Computed values

Compound & Space group & Case & Theory & Remark & Result & experiment \\
\hline
Sr₄SbBiO & I4mm, #107 & at the lattice parameters of Ba₄SbBiO & SevenNet-0 (machine-learned potential) & - & lowest zone-center optical phonon frequency (negative if imaginary) 14.97 1/cm & - \\
AlCl₃ & R3̄, #148 & P = 4.5 GPa & CHGNet 0.3.0+D3(BJ) (machine-learned potential) & - & mean atomic volume 19.1 Å³ per atom & AlCl3 (C2/m) at ambient pressure: volume = 22.09 Å³/atom (diffraction) \\
hexagonal perovskite BaNiO₃ & - & substitutional arsenic impurity at the nickel site (As_Ni), site fraction 1/6 & r²SCAN & - & unit-cell parameter a 5.665 Å; cell parameter along the c axis 4.821 Å; mean dopant-site bond length (CN = 6) 1.842 Å; atomic volume change ΔΩ/Ω_0 1.435 % & - \\
NbSnS₂Se₂ & P3̄m1, #164 & +2.4% biaxial strain parallel to (0001) & r2SCAN+D3(BJ) & - & lowest zone-center optical phonon frequency (negative if imaginary) 29.88 1/cm & - \\
CuAuCdGeTe₄ & I4̄, #82 & - & SCAN+rVV10 & - & ΔE_f -0.15 eV atom⁻¹ & - \\
BaInSi & P6₃/mmc, #194 & - & r²SCAN & - & ΔE_f -0.49 eV atom⁻¹ & - \\
Na₂(OH)I & P2₁/m, #11 & - & r²SCAN & - & ΔE(VB1–VB2) 0.03 eV & - \\
Ag₆In & R3̄, #148 & - & r²SCAN & - & ΔE_f 0.02 eV atom⁻¹ & - \\
HfNi2Zn & P4/mmm & - & LDA & - & elastic modulus C13 166.5 GPa; elastic modulus C33 274.5 GPa; elastic modulus C44 67.49 GPa; Poisson's ratio from the Hill-averaged bulk and shear moduli 0.362; aggregate compressional wave velocity V_P 4.830 km/s; polycrystalline transverse sound velocity 2.246 km/s & - \\
C4H7KO6 & Cc & - & r²SCAN & - & n (E ∥ b) 1.496; refractive index n for polarisation along θ = 68° from z, φ = 0° from x 1.511; refractive index n for polarisation along θ = 22° from z, φ = 180° from x 1.586 & - \\
NbNiSi & P4/nmm, #129 & - & SCAN & - & ΔE_f -0.72 eV atom⁻¹ & - \\
Mg₄CdS₅ & I4̄m2, #119 & holes & HSE06 + SOC & - & Seebeck coefficient α for a doping density of 1e+18/cm³ at 900 K 771 μV/K; Seebeck coefficient α for a doping density of 1e+19/cm³ at 900 K 572 μV/K; Seebeck coefficient α for a doping density of 1e+20/cm³ at 900 K 374 μV/K; Seebeck coefficient α for a doping density of 1e+21/cm³ at 900 K 178 μV/K & - \\
MgHfCoNi & F4̄3m, #216 & - & r2SCAN + SOC & - & magnetic anisotropy constant K 0.63 MJ/m³; magneto-crystalline anisotropy energy E_MCA 0.23 meV per magnetic atom & - \\
La₀.₉Y₀.₁O₁.₅/4H-SiC gate stack & - & - & r²SCAN & a learned potential made the glass & insulator density 5.864 g/cm3; ε_inf (insulator) 4.096 & - \\
hexagonal CrH & - & - & optB86b-vdW & - & ΔE_f -0.02 eV atom⁻¹ & formation enthalpy = -6 kJ/mol (298 to 423 K) \\
Ca₂RhNbO₆ & P2₁/c, #14 & - & r²SCAN & - & mean Bader charge on calcium atoms 1.61 e; mean Bader charge on rhodium atoms 1.42 e; mean Bader charge on niobium atoms 2.80 e; mean Bader charge on oxygen atoms -1.24 e & - \\
Dy2RuB6 & Pbam & - & r²SCAN & - & smallest boron–boron separation d_min 1.72 Å; Ru–B nearest-neighbor distance 2.34 Å; Dy–B nearest-neighbor distance 2.60 Å & - \\
Li₁₀N₃I & P6̄m2, #187 & - & r2SCAN shifted to the HSE06 gap & - & long-wavelength limit of the optical refractive index n_∞ 2.13; high-frequency dielectric constant ε_∞ 4.56; real refractive index (589 nm) 2.30; long-wavelength birefringence 0.003; birefringence at a wavelength of 589 nm 0.031; photon energy hν at the 1 per micron onset of direct absorption 2.95 eV & - \\
RbGeVTe₃ & P2₁/m, #11 & - & r2SCAN+rVV10 & - & Rb 4p PDOS per atom integrated over occupied states 6.0; normalized first moment of the occupied Rb 4p projected density of states about the VBM -12.08 eV; Ge 4s PDOS per atom integrated over occupied states 1.7; normalized first moment of the occupied Ge 4s projected density of states about the VBM -7.92 eV; Ge 4p PDOS per atom integrated over occupied states 2.4; V 3d PDOS per atom integrated over occupied states 3.8 & - \\
Cr₂VTe₄ & Cm, #8 & - & r²SCAN & - & V–Te nearest-neighbor distance 2.71 Å; Cr–Te nearest-neighbor distance 2.72 Å & - \\
CaLa₃Si₈ & P4̄m2, #115 & - & r²SCAN & - & imaginary part of the interband dielectric function at 3 eV 14; imaginary part of the interband dielectric function at 5 eV 8.6 & - \\
double perovskite Sr₂SmSbO₆ & - & antisite strontium on the samarium sublattice (Sr_Sm) & r2SCAN with HSE06 band edges & - & zero-phonon line energy E_ZPL for capture of an electron by the defect with charge 0 4.49 eV; d_FC (electron capture, initial charge state 0) 1.28 eV; mean energy of the phonons coupled to electron capture by a center of charge 0 52 meV; Huang–Rhys factor S (lower bound, electron capture, q = 0) 24.7; classical barrier for electron capture by multiphonon emission at a center of charge 0 2.02 eV; PL band maximum ħω_max for radiative capture of a CBM electron in charge state 0 3.21 eV & - \\
80.4ZrO₂–13.8SiO₂–5.8Al₂O₃ glass (mol%) & - & - & r²SCAN & a learned potential made the glass & ε(0) 18.752 & - \\
Hg2BrF & Cm & - & r2SCAN+rVV10 & - & E above hull 74 meV atom⁻¹; cohesive energy 1.82 eV atom⁻¹; mass per unit volume 7.99 g/cm3; ΔH_f (incl. SOC) -0.850 eV atom⁻¹ & - \\
MgGe₂O₅ & P1̄, #2 & - & r²SCAN & - & specific isochoric heat capacity c_v at T = 298 K 0.561 J/g·K & - \\
wurtzite ZnO & - & aluminum–chlorine complex (Al_Zn–Cl_O) & PBE0 & - & association energy (Al_Zn (q = +1) + Cl_O (q = +1) ⇌ (Al_Zn-Cl_O) (q = +2), positive = bound) -0.90 eV & - \\
SrMgIn₂Al & I4̄m2, #119 & - & r²SCAN & - & e-ph resistivity at 300 K (I ∥ ab) 12.46 μΩ-cm; phonon resistivity ρ_ph parallel to c at T = 300 K 34.80 μΩ-cm; electron-phonon coupling parameter 0.247; electron mean free path at 300 K 17.14 nm & - \\
Y₂B₃C₂ & Cmmm, #65 & - & r²SCAN & - & Y 4d partial density of states at the Fermi level per eV per Y atom 0.56; B 2p partial density of states at the Fermi level per eV per B atom 0.17; C 2p partial density of states at the Fermi level per eV per C atom 0.15 & - \\
Mg₅Zn₂In & I4/mcm, #140 & - & r²SCAN & - & average Bader volume of Mg 8.5 Å^3; average Bader volume of Zn 35.3 Å^3; average Bader volume of In 52.1 Å^3 & - \\
Ag₂ZnSnS₄ & I4̄, #82 & P = 8 GPa & r²SCAN & - & lowest zone-center optical phonon frequency (negative if imaginary) -30.66 1/cm & - \\
AgZn₂InS₄ & I4̄2m, #121 & - & r²SCAN & - & one-dimensional r.m.s. amplitude of vibration of silver atoms at 298 K 0.153 Å; one-dimensional r.m.s. amplitude of vibration of zinc atoms at 298 K 0.114 Å; one-dimensional r.m.s. amplitude of vibration of indium atoms at 298 K 0.106 Å; one-dimensional r.m.s. amplitude of vibration of sulfur atoms at 298 K 0.104 Å & - \\
film of SrCN₂(011̄2) on ZnAl₂S₄(110) & - & - & r2SCAN+rVV10 & - & ideal work of separation (W_sep) 0.60 J/m2; shortest interatomic distance across the interface 1.90 Å; interfacial dipole -1.56 eV & - \\